Crystal; Space group; System; Functional; Result; experimental value
Cd5TeS4; I-4m2; interstitial S, in the growth that favours it most; r2SCAN+rVV10 with HSE06 band edges; "ΔEf(q = +1) with the Fermi energy at the VBM 1.39 eV; ΔEf(q = 0) with the Fermi energy at the VBM 1.63 eV; ΔEf(q = -1) with the Fermi energy at the VBM 3.99 eV; ΔEf(q = -2) with the Fermi energy at the VBM 5.31 eV"; -
GdO4Sb; P21/c; -; r²SCAN; "me* (DOS) 0.54 m0; conduction band effective density of states Nc at 300 K 9.9e+18 cm⁻³; energy of the next same-spin conduction band above the lowest conduction band 1.54 eV; mh* 11 m0; hole DOS mass mdh 13 m0; effective density of states for holes at T = 300 K 1.2e+21 cm⁻³"; -
Sc8Sb; I4/mmm; -; r²SCAN; "Drude plasma energy ħΩ_p 1.87 eV; √⟨v_F²⟩ 1.67 ×10⁵ m/s; figure of merit ρ0λ 25.3 ×10⁻¹⁶ Ω m²; minimum plasma frequency 1.75 eV; largest principal plasma frequency 2.09 eV; resistivity scaling figure of merit ρλ for the best axis 20.1 ×10⁻¹⁶ Ω m²"; -
Bi0.5Eu0.5VO4; I41/amd; disordered solid solution; HSE; calculated energy band gap 2.84 eV; undoped Bi0.5Eu0.5VO4 (alloy, I41/amd): band gap 2.64 eV (diffuse reflectance)